Simulation summary

crystal  symmetry  case  functional  remark  result  experiment
hexagonal RbBrF₂  P6₃/mmc  -  r2SCAN  -  modulus of the bromine nuclear quadrupole coupling e²Qq/h 1104 MHz; max. NQR freq. (Br) 552 MHz; V_zz(F) 19.7 ×10²¹ V/m²; η_Q(F) 0.00  -
rhombohedral KTbIn₂Cl₆  R3  -  r²SCAN+rVV10  -  V_zz(K) 1.79 ×10²¹ V/m²; η_Q(K) 0.00; modulus of the potassium nuclear quadrupole coupling e²Qq/h 2.61 MHz; max. NQR freq. (K) 1.31 MHz  -
monoclinic In₃PAsSb  Pm  -  SOGGA  -  spectral reflectance at 589 nm 40.59 %; n at 589 nm 3.847; n at 193 nm 0.855; imaginary part of the refractive index at 193 nm 2.185  -
monoclinic Al₃AsSe₃  Cm  evaluated at temperature T = 600 K  r²SCAN+rVV10  -  lattice thermal conductivity 5.0 W/(m·K); isotopically pure κ_ph 5.1 W/(m·K); lattice thermal conductivity κ_L for 100 nm grains 3.5 W/(m·K); lattice component of thermal diffusivity 3.0 mm²/s; isochoric heat capacity per unit volume 1.66 MJ/(m³ K); heat-capacity-weighted anharmonic linewidth-to-frequency ratio in percent 1.6  -
tetragonal FrNa₂SbS₄  I4̄2m  -  r²SCAN+rVV10  -  modulus of the sulfur nuclear quadrupole coupling e²Qq/h 32.3 MHz; max. NQR freq. (S) 16.2 MHz  -
monoclinic Y₄STe₅  C2/m  -  PBEsol  -  N(E) within ~0.2 eV of E_F 0.206 states/eV per atom  -
orthorhombic AgRhF₄  Cmmm  -  r²SCAN shifted to the HSE06 gap  -  RI at 589 nm (along a) 2.08; n (E ∥ b, λ = 589 nm) 1.90; RI at 589 nm (along c) 1.88  -
orthorhombic CoTe₂O₅  Pnma  -  r²SCAN+U  -  nearest-neighbour Te–O distance 1.87 Å; nearest-neighbour Co–O distance 2.04 Å  -
orthorhombic K₂InCrF₆  Pmmn  -  r²SCAN+U  -  asymptotic Curie temperature 0.083 K  -
pyrochlore lanthanum zirconate  -  -  SCAN  -  formation energy from the elements -3.85 eV atom⁻¹  formation enthalpy = -4102 kJ/mol (powder, 298 K, high-temperature oxide melt drop solution calorimetry)
monoclinic Sr₄RhI₃  P2/c  -  r²SCAN+rVV10  -  V_zz(Rh) -9.54 ×10²¹ V/m²; η_Q(Rh) 0.03  -
triclinic C₁₃H₁₀CdFNO₅  P1̄  (011) surface, H termination above CH₂  r²SCAN+rVV10  -  surface energy 0.14 J m⁻²  -
fluorite-type cobalt disilicide  Fm3̄m  native Si interstitial  r2SCAN  -  Si-induced change in net cell magnetic moment (one atom added) 0.00 μ_B  -
trigonal W₃MoSe₆S₂  P3m1  -  HSE06 with spin–orbit coupling  -  intrinsic Seebeck coefficient along the a axis at 600 K -171 μV K⁻¹; intrinsic Seebeck coefficient along the a axis at 900 K -131 μV K⁻¹  -
monoclinic C₆H₈N₆  C2/c  -  r²SCAN+rVV10  -  average volume of carbon atoms by Bader partitioning 7.9 Å3; average volume of hydrogen atoms by Bader partitioning 5.8 Å3; average volume of nitrogen atoms by Bader partitioning 13.0 Å3  -
monoclinic TlCuO  P2₁/m  -  r2SCAN  -  D_calc 8.202 g/cm3; average nearest-neighbor distance 2.027 Å; a-axis lattice constant 6.128 Å; c-axis lattice parameter 6.240 Å; ∠(a, c) of the conventional cell 110.3 degrees; average first-shell bond length around the Tl site 2.903 Å  -
Ba2RhCuN  P4/mmm  -  r²SCAN+rVV10  -  average volume of barium atoms by Bader partitioning 26.6 Å3; average volume of rhodium atoms by Bader partitioning 25.6 Å3; average volume of copper atoms by Bader partitioning 29.5 Å3; average volume of nitrogen atoms by Bader partitioning 12.6 Å3  -
Si₀.₄₁Ca₀.₂₅B₀.₁₉Al₀.₁₅OxNy glass (N/(N+O) = 0.1)  -  -  r²SCAN+rVV10  a learned potential made the glass  harmonic specific heat at 100 K 0.283 kJ/(kg K); harmonic specific heat at 150 K 0.438 kJ/(kg K); harmonic specific heat at 200 K 0.565 kJ/(kg K); harmonic specific heat at 250 K 0.669 kJ/(kg K); harmonic specific heat at 300 K 0.756 kJ/(kg K); harmonic specific heat at 400 K 0.885 kJ/(kg K)  -
cubic LiCl(100) covered by cubic Pt(100)  -  -  r²SCAN+rVV10 with HSE06 band edges  this method failed a lab check: a barrier's change between two metals on one substrate  n-type barrier height 4.43 eV; p-type barrier height 3.46 eV  -
orthorhombic TlSm₂F₇  Cmmm  -  r²SCAN shifted to the HSE06 gap  -  refractive index n (λ → ∞) 1.56; ε_inf 2.42; n at 589 nm 1.57; static electronic birefringence 0.010; 589 nm birefringence 0.011; Abbe number V_d 56  -
orthorhombic RbLi₂I₂Br  Pnma  -  r²SCAN+rVV10  -  total magnetic moment per atom 0.00 μ_B/atom  -
La2ZrS5  Pnma  -  r2SCAN  -  electron polaron coupling constant α 1.37; conduction-band polaron binding energy 48 meV; electron polaron effective mass 1.0 m0; Fröhlich polaron coupling constant for holes 1.14; hole polaron binding energy 40 meV; m* (hole polaron) 0.66 m0  -
IrPd2Zn8  Immm  -  r2SCAN  -  interband contribution to ε_2 at 0.5 eV 43; interband contribution to ε_2 at 0.75 eV 37; interband contribution to ε_2 at 1 eV 30; interband contribution to ε_2 at 1.25 eV 21; interband contribution to ε_2 at 1.5 eV 17; interband contribution to ε_2 at 2 eV 18  -
monoclinic VS₃  P2₁/m  -  r²SCAN+rVV10  -  sliding barrier ΔE_slide 1.80 meV Å⁻²; interlayer slip barrier (harder-to-shear interface if there are two) 1.80 meV Å⁻²  -
monoclinic BaMnFeF₇  C2/c  -  r²SCAN+U and HSE06  -  frequency of the most intense IR-active phonon 487 1/cm; integrated intensity of the strongest infrared absorption band 314 km/mol; total infrared absorption intensity 2740 km/mol; highest polar longitudinal optical phonon frequency 562 1/cm  -
monoclinic Sc₂GeO₅  C2/c  -  r2SCAN  -  ε_∞ (r2SCAN) 3.67  -
ZrGeTe  P4/nmm  holes  r²SCAN with spin–orbit coupling  The undoped crystal's own electrons and holes change the coefficient by 10 μV/K or more up to 10²¹ per cm³ at 300 K, up to 10²¹ at 600 K and up to 10²¹ at 900 K, and the second set's often at heavier doping and lower temperature too. Those values, of which some even have their sign reversed, hang on the overlap, and on giving electrons and holes the same relaxation time. r2SCAN can close a real gap. HSE06 gives these bands no gap  Seebeck coefficient S at T = 600 K and doping concentration 1e+21 cm⁻³ -1 μV K⁻¹  -
monoclinic Cu₄Zn₃  C2/m  -  PBEsol  -  N(E) within ~0.4 eV of E_F 0.270 states/eV per atom  -
hexagonal LaIr₃Ge₂  P6/mmm  -  r2SCAN  -  nearest-neighbour Ir–Ge distance 2.51 Å; nearest-neighbour La–Ge distance 3.28 Å  -
cubic Ti₃Sn  Pm3̄m  As dopant on a Sn site, substitution level 1/8  rVV10+SOC  -  ΔE_sub -0.57 eV  -
hexagonal Nb₄AlC₃  P6₃/mmc  dilute O dopant on a C site  r2SCAN  -  solution enthalpy at the solid solubility limit 1.73 eV; misfit volume ΔV 1.3 Å³ per solute atom  -
rock-salt CaO  Fm-3m  N on O's site  r²SCAN with HSE06 band edges  -  photoluminescence linewidth at 300 K for recombination of a conduction-band electron with the defect in charge state 0 0.57 eV  -